r2SCAN+rVV10 gives C₁₈H₁₆BrFO₂ in P1 a C–H nearest-neighbor distance of 1.08 Å, a C–O nearest-neighbor distance of 1.21 Å, a C–C nearest-neighbor distance of 1.39 Å, a C–F nearest-neighbor distance of 1.41 Å and a C–Br nearest-neighbor distance of 1.90 Å.

r2SCAN+rVV10 predicts that cesium strontium tin bromide (Cs₃Sr₂SnBr₉) in P3̄m1 has a theoretical bandgap energy of 3.66 eV.

r²SCAN gives Ca₆In₅Al intermetallic in Cmmm a plasma frequency of 5.93 eV, a root-mean-square Fermi velocity of 9.40 ×10⁵ m/s, a bulk resistivity × electron mean free path of 13.5 ×10⁻¹⁶ Ω m², a lowest free-carrier plasma energy of 5.69 eV, a maximum Drude plasma frequency of 6.05 eV and a resistivity–mean free path product along the best axis of 13.0 ×10⁻¹⁶ Ω m².

r2SCAN+rVV10 predicts that ZrTe₂(0001) [P3̄m1]/Mg₃P₂(110) [Ia3̄] (remark: this method failed a lab check: work of separation) has an ideal work of separation (W_sep) of 0.376 J/m².

When unstrained Cr (Im-3m) is measured, the volume is 11.99 Å³/atom (diffraction). TPSS predicts that Cr in Im-3m (+1% biaxial strain in the (001) plane) has a volume of 11.3 Å³/atom.

r²SCAN predicts that actinium technetium oxide (Ac₆TcO₁₂) in R3̄ has an energy above hull (E_hull) of 28 meV/atom, an E_coh per atom of 6.44 eV/atom, a theoretical density of 8.23 g cm⁻³ and a formation energy with SOC of -3.204 eV/atom.

r²SCAN predicts that rubidium gadolinium zinc oxide (RbGdZnO₃) in Cmcm (remark: without LO-TO splitting) has a highest phonon wavenumber at q = 0 (without LO–TO splitting) of 554 cm-1.

r²SCAN gives ScPdIn₂ intermetallic in Cmcm an absorptive part of the interband relative permittivity at 3 eV of 15 and an absorptive part of the interband relative permittivity at 5 eV of 7.5.